Simulation summary

At the r2SCAN shifted to the HSE06 gap level, cubic La2Ti3O9 (space group No. 197) shows a long-wavelength limit of the optical refractive index n∞ of 2.16, a high-frequency dielectric constant of 4.65, an index of refraction at 589 nm of 2.23, an Abbe value of 23, an absorption threshold for vertical transitions at α = 1 μm⁻¹ of 4.15 eV and a calculated excess of the optical onset over the energy gap of 0.69 eV. At the r²SCAN level, tetragonal ZnAl2GeN4 (space group No. 121) (temperature: 300, grain: 20) shows a maximum directional lattice thermal conductivity at 300 K from the Boltzmann transport equation with r2SCAN of 81.32 W m-1 K-1, an isotopically pure average lattice thermal conductivity at 300 K (r2SCAN, BTE) of 86.69 W m-1 K-1, a four-phonon scattering fraction for heat-carrying modes at 300 K from the Boltzmann transport equation with r2SCAN of 2.5 %, a Λ50 at 300 K (phonon BTE, r2SCAN) of 328.1 nm, a lattice contribution to the thermal conductivity along a at 300 K (Boltzmann transport, r2SCAN functional) of 81.32 W m-1 K-1 and a component of the lattice thermal conductivity tensor along b at 300 K (DFT-r2SCAN, BTE) of 81.32 W m-1 K-1. At the HSE06 level, monoclinic KMgCuS2 (space group No. 13) (pressure: 4.5 GPa) shows a lowest ω_opt(Γ) (< 0 if imaginary) of 46.10 1/cm. According to an estimate of Ce³⁺'s light (PBEsol ΔSCF and a learned potential's force constants), monoclinic Li2Ba2Mg2Al2GeSiN8 (space group No. 5) has an estimated Stokes shift of the Ce³⁺ emission of 0.17 eV and an estimated spectral width of each of the two luminescence bands of trivalent cerium at 300 K of 171 meV. At the r2SCAN+U shifted to the HSE06 gap level, monoclinic La2FePdO6 (space group No. 12) shows a calculated excess of the optical onset over the energy gap of 0.39 eV, an absorption threshold for vertical transitions at α = 10 μm⁻¹ of 3.11 eV, an α_direct at λ = 589 nm of 5.6 per μm and an ideal solar cell efficiency for a 0.5 μm thick absorber with direct absorption only of 18.5 %. According to r2SCAN + SOC, cubic Y3Au3Sb4 (space group No. 220) (remark: The undoped crystal's own electrons and holes change the coefficient by 10 μV/K or more up to 10¹⁸ per cm³ at 600 K and up to 10¹⁹ at 900 K, and the second set's often at heavier doping and lower temperature too. Those values, of which some even have their sign reversed, hang on the gap, and on giving electrons and holes the same relaxation time. r2SCAN usually makes a gap too narrow. HSE06 gives these bands a gap of 0.86 eV) has an intrinsic conductivity per unit relaxation time (σ/τ) at T = 600 K of 0.014 ×10¹⁸ per Ω m s and an intrinsic conductivity per unit relaxation time (σ/τ) at T = 900 K of 0.24 ×10¹⁸ per Ω m s. At the r2SCAN+rVV10 level, trigonal NiFeTe (space group No. 164) shows a formation energy from the elements of -0.1 eV per atom. According to r2SCAN+U, triclinic La4FeGa3O12 (space group No. 2) has a second-order elastic constant C11 of 270 GPa, a second-order elastic constant C12 of 122 GPa, a second-order elastic constant C13 of 155 GPa, a second-order elastic constant C22 of 324 GPa, a second-order elastic constant C23 of 131 GPa and a second-order elastic constant C33 of 254 GPa. According to r2SCAN+rVV10, monoclinic Ba3Sr2CaTe6 (space group No. 12) has a second-order elastic constant C46 of -5.3 GPa. At the r²SCAN level, orthorhombic Ba3GeO4 (space group No. 31) shows an average volume per atom of 20 A^3/atom. At the r2SCAN+rVV10 with HSE06 band edges level, a Mo antisite on the S site in 2H-molybdenum(IV) sulfide (space group No. 194) (remark: The perfect crystal gains by a distortion that a defect or a carrier set off in another calculation, so it is probably unstable at 0 K, and these numbers are for the undistorted form) shows a trap level Et − Ev (+/0) of 0.51 eV and a trap depth Ec − Et (+/0) of 0.93 eV. At the r²SCAN level, monoclinic C2I4O2Pt2 (space group No. 15) ((001) biaxial strain, ε∥ = -2.25%, ε⊥ = 0) (remark: doubtful) shows an electron effective mass of 1.63 m₀. At the r²SCAN level, ZrMnSi2 (space group Immm) shows a largest magnetic moment from the spin density integrated over an atomic sphere of 2.45 Bohr magnetons and an altermagnetic stabilisation energy, min E_other − min EAM of -22 meV per magnetic atom. At the r²SCAN level, Sc2Ru5AlB2 (space group P4/mbm) shows a plasma frequency ωp of 3.72 eV, a Fermi velocity vF (rms) of 2.91 ×10⁵ m/s, a ρλ of 12.3 ×10⁻¹⁶ Ω m², a lowest Drude plasma frequency of 2.35 eV, a largest principal value of ωp of 5.52 eV and a resistivity × MFP along the best axis of 6.58 ×10⁻¹⁶ Ω m². According to r²SCAN, tetragonal Ta2MoZn (space group No. 123) has a Ta 5d partial density of states at the Fermi level per eV per Ta atom of 0.35, a Mo 4d partial density of states at the Fermi level per eV per Mo atom of 0.20 and a Zn 3d partial density of states at the Fermi level per eV per Zn atom of 0.009. According to r²SCAN, orthorhombic RuSbTe (space group No. 31) (remark: has imaginary modes; without LO-TO splitting) has an ω_max(Γ) of 215 1/cm. According to r²SCAN, tetragonal Sr2Pt4Ga3Bi (space group No. 115) has a density of 10.8 g/cc. At the r²SCAN level, monoclinic K3LuV2O8 (space group No. 11) shows an electron effective mass along the b axis of 2.1 m₀, an electron effective mass along [001] of 4.7 m₀ and an effective electron mass along a* of 41 m₀. According to r2SCAN+U+rVV10, trigonal FeIrBr6 (space group No. 163) (300 K) has a lattice thermal conductivity (kL) of 2.7 W m-1 K-1, an isotopically pure lattice thermal conductivity of 2.7 W m-1 K-1, a κL at 100 nm grain size of 1.9 W m-1 K-1, a phononic thermal diffusivity of 1.8 mm²/s, an isochoric heat capacity per unit volume of 1.49 MJ/(m³ K) and a heat-capacity-weighted mean anharmonic linewidth relative to frequency (%) of 1.2. According to r2SCAN+rVV10, Fr2NaPmCl6 (space group Fm-3m) (remark: 4f levels left out) has a calculated band gap of 5.5 eV. At the r²SCAN level, orthorhombic LiSc2NbN4 (space group No. 42) shows a calculated band gap of 1.0 eV. According to r²SCAN, CaP (space group P-62m) (remark: signs depend on the cell's orientation) has a piezoelectric stress coefficient e11 of -0.09 C m⁻². At the r2SCAN with HSE06 band edges level, S on N's site in rock-salt YN (space group Fm-3m) (in the growth that favours it most) (remark: further charges may be stable) shows a defect formation energy E^f for a mid-gap Fermi level of -0.14 eV. According to r²SCAN, orthorhombic Ni12B5As (space group No. 71) has a product of resistivity and electron mean free path along the least favourable axis of 18.6 ×10⁻¹⁶ Ω m².